DFT results

Ga2CuIr2MnV2 [P-4m2, #115] by DFT (r2SCAN) => DOS(EF) (with SOC) 0.37 per eV per atom
ordered BeSe0.5S0.5 [P-4m2, #115] by hybrid DFT (HSE06) => calculated electronic band gap 3.41 eV
AlInS3 [R3c, #161], ε_[0001] = -4.5%, uniaxial by DFT (r2SCAN) => cell volume per atom 19.1 Å³ per atom
LaAu2ZnIn [P4/nmm] by mBEEF (remark: doubtful) => electronic density of states near the Fermi level (within about 0.2 eV) 0.597 states/eV per atom
Fe5Hf [F-43m, #216], at 7.5 GPa by hybrid DFT (HSE06) => lowest zone-center optical phonon frequency (negative if imaginary) 167.4 1/cm
ThBe4N4 [I4/m, #87] by DFT (r2SCAN) => cell volume per atom 8.8 Å³ per atom
Fe2CoPd5 [Pbam] by DFT (r2SCAN) => number of electrons in occupied 3d states per Fe atom 6.4, mean energy of the filled iron 3d states measured from the Fermi level -3.90 eV, number of electrons in occupied 3d states per Co atom 7.7, mean energy of the filled cobalt 3d states measured from the Fermi level -2.53 eV, number of electrons in occupied 4d states per Pd atom 9.3, mean energy of the filled palladium 4d states measured from the Fermi level -3.27 eV
AuScS2 [R3m, #160] by DFT (PBEsol) => formation enthalpy -1.13 eV atom⁻¹
Ru3Nb2Mn3 [Cmmm, #65], keeping the Nb2V3Ru3 lattice by DFT (r2SCAN) => magnetization M 1.35 μ_B/atom
LuAlTa2O8 [Cmmm] by DFT (PBEsol) (remark: doubtful) => electron band mass 1.16 m0
Pt2PbSi2 [P63/mmc] by DFT (PBEsol) => electronic density of states near the Fermi level (within about 0.2 eV) 0.344 states/eV per atom
cubic RuSe2(100)/SiC(100) (F-43m) heterojunction by r2SCAN+rVV10 with HSE06 band edges => VBO (RuSe2 − SiC) 0.82 eV, CBO (RuSe2 − SiC) -0.17 eV
In3Al3N5As [P3m1] by DFT (PBEsol) => calculated electronic band gap 0.00 eV
ordered In0.5Al0.5N [P3m1, #156], ε_[0001] = +0.5%, uniaxial by vdW-DF-cx => calculated electronic band gap 1.05 eV [experimental value: In0.5Al0.5N (alloy, wurtzite, P63mc): optical gap 2.56 eV (film, sputtered on sapphire, degenerate n-type 10^20-10^21 cm-3, Burstein-Moss shifted)]
PuCoBaO5 [C2/c, #15] by r2SCAN+U => avg. Bader vol. (Ba) 24.9 Å^3, avg. Bader vol. (Co) 12.0 Å^3, avg. Bader vol. (Pu) 13.9 Å^3, avg. Bader vol. (O) 15.7 Å^3
Al2Cu2PtIrTi2 [P-4m2, #115], Pb replacing Al, 1 out of 8 by r2SCAN+rVV10 => substitution energy E_sub 2.17 eV
C14H11FN2OS [P-1, #2] by r2SCAN+rVV10 => minimum H–N interatomic distance 1.02 angstrom, minimum C–H interatomic distance 1.08 angstrom, minimum C–O interatomic distance 1.23 angstrom, minimum C–N interatomic distance 1.34 angstrom, minimum C–F interatomic distance 1.35 angstrom, nearest-neighbour spacing d(C–C) 1.38 angstrom
AlCo6Fe5 [Immm, #71] by DFT (r2SCAN) => bulk modulus B 201 GPa
AlIn2La6 [P-62m, #189], (10-10)-oriented surface, t_film = 21.9 Å by DFT-LDA => calculated electronic band gap 0.00 eV
Tl2TeI6 [P21/c] by r2SCAN+rVV10 => elastic stiffness constant C44 10.6 GPa, elastic stiffness constant C55 7.9 GPa, elastic stiffness constant C66 5.7 GPa, elastic stiffness constant C15 1.1 GPa, elastic stiffness constant C25 0.0 GPa, elastic stiffness constant C35 -2.0 GPa
CrTiGe [Pnma, #62] by DFT (r2SCAN) => elastic stiffness constant C11 230 GPa, elastic stiffness constant C12 87.0 GPa, elastic stiffness constant C13 52.6 GPa, elastic stiffness constant C22 147 GPa, elastic stiffness constant C23 73.5 GPa, elastic stiffness constant C33 260 GPa
clinopyroxene FeCaSi2O6 by r2SCAN+rVV10 => formation enthalpy -2.85 eV atom⁻¹ [experimental value: formation enthalpy -2840 kJ/mol (298.15 K, critical compilation of experimental data)]
HfTiAs2 [P63mc], (10-11) surface, ending in As over Ti and As by DFT (r2SCAN) => vacuum work function 4.25 eV
AlInMnS4 [I-4, #82] by r2SCAN+rVV10 => theoretical density 3.39 g/cm^3, formation energy ΔEcp relative to the most competing phases 42 meV per atom, cohesive energy 4.20 eV atom⁻¹